DFT results

* Sn$_4$Ag$_4$Y$_3$ (Immm, orthorhombic): DFT-r2SCAN Y 4d PDOS per atom integrated over occupied states 2.1, occupied Y 4d band centre relative to E$_F$ -2.20 eV, Ag 4d PDOS per atom integrated over occupied states 9.8, occupied Ag 4d band centre relative to E$_F$ -5.37 eV, Sn 5s PDOS per atom integrated over occupied states 1.4, occupied Sn 5s band centre relative to E$_F$ -7.90 eV
* Au$_4$Mg$_3$ (I4/mmm, tetragonal): DFT-r2SCAN ε$_2$^inter(3 eV) 3.5, ε$_2$^inter(5 eV) 4.0
* ottemannite Sn$_2$S$_3$ (Pnma, orthorhombic): r²SCAN+rVV10 V/N 23.8 Å³ per atom; vs expt.: volume = 23.34 Å³/atom (diffraction)
* SnSiO$_4$ (P2/c, monoclinic): PET-OMat-S (machine-learned potential) B$_0$ 216 GPa
* TlLaMgBr6 (P-31c): r²SCAN+rVV10 energy above the convex hull 81 meV atom⁻¹, cohesive energy E$_c$ 3.66 eV/atom, mass density 4.45 g/cm3, ΔE$_f$ with SOC -1.714 eV/atom
* SnGa$_5$Ti$_4$ (P4/m, tetragonal): SOGGA11 density of states within about 0.4 eV of the Fermi energy 0.546 states/eV per atom
* Pr$_3$NS$_3$ (Pnma, orthorhombic): DFT-r2SCAN (remark: 4f levels left out) calculated VBM–CBM gap 1.49 eV
* Co$_2$VHfB$_6$ (C2/m, monoclinic): DFT-HSE06 (remark: doubtful: it includes the strain energy of another functional's geometry) formation enthalpy -0.54 eV/atom